[r2SCAN+rVV10] amorphous Ge0.11As0.06Sb0.12Te0.71 (remark: a learned potential made the glass): vibrational contribution to the entropy at room temperature = 5.93 k_B per atom, zero-point energy per atom = 18.2 meV/atom
[DFT (r2SCAN)] Ti5NbIn6 [#71]: E_hull = 7 meV/atom, cohesive energy (E_coh) = 3.92 eV per atom, density of states at the Fermi level = 0.53 per eV per atom, unrenormalised electronic heat capacity coefficient = 15.0 mJ/(mol K²), volumetric mass density = 7.37 g cm⁻³
[r2SCAN+rVV10] PtTe2 [#62]: E_hull = 90 meV/atom, cohesive energy (E_coh) = 4.05 eV per atom, density of states at the Fermi level = 0.40 per eV per atom, unrenormalised electronic heat capacity coefficient = 2.79 mJ/(mol K²), volumetric mass density = 9.58 g cm⁻³, formation energy per atom including spin-orbit coupling = -0.316 eV per atom [experiment: PtTe2 (CdI2 type, P-3m1): density 9.8 g/cm³ (single crystal, slightly Pt-deficient, trace S, hydrostatic weighing); PtTe2 (P-3m1): formation enthalpy -81 kJ/mol (powder, 298.15 K, calorimetry)]
[DFT (r2SCAN)] CsCu3O2 [#164]: S_vib at 50 K = 40.2 J/(mol K), S_vib at 100 K = 87.6 J/(mol K), S_vib at 200 K = 154.2 J/(mol K), S_vib at 298 K = 201.6 J/(mol K), S_vib at 600 K = 296.4 J/(mol K), S_vib at 1000 K = 370.2 J/(mol K)